First-principles data

r2SCAN+rVV10 gives Tl2CdGeSe4 in I-42m a volume of 26.9 Å^3/atom.
HSEsol gives As2Cs2Mg in #63 a volume of 35.7 Å^3/atom.
When Ni3S2Sn2 (R-3m) at ambient pressure is measured, the volume is 16.19 Å³/atom (diffraction). PBE gives shandite Ni3S2Sn2 (at 7.5 gigapascals) a volume of 15.4 Å^3/atom.
r2SCAN+rVV10 predicts that PdSb4U2 in #115 has a volume of 25.8 Å^3/atom.
r2SCAN predicts that IO6RbTi in #149 has a volume of 16.3 Å^3/atom.
r2SCAN+U predicts that CoF6LiNa2 in #162 has a volume of 12.3 Å^3/atom.
PBEsol gives Hg2LaZn2 in #139 a volume of 21.5 Å^3/atom.
r2SCAN gives C2CdO6Zn in #148 a volume of 10.4 Å^3/atom.
r2SCAN predicts that CuMnZn2 in #225 has a volume of 13.2 Å^3/atom.
r2SCAN gives HoRh3O6 in C2/m a volume of 12.3 Å^3/atom.
r2SCAN gives alpha-N3Na a volume of 13.8 Å^3/atom.
PET-OMat-S (machine-learned potential) predicts that Al2GaN3 in #119 has a volume of 11.0 Å^3/atom.
PET-OMat-S (machine-learned potential) predicts that Cd3Mg2S5 in #160 has a volume of 24.9 Å^3/atom.
PBEsol gives Al4P3Sb in #215 a volume of 22.4 Å^3/atom.
r2SCAN gives defect pyrochlore O3PbTc a volume of 13.9 Å^3/atom.
r2SCAN predicts that Cu2Ge2Sc in #139 has a volume of 15.6 Å^3/atom.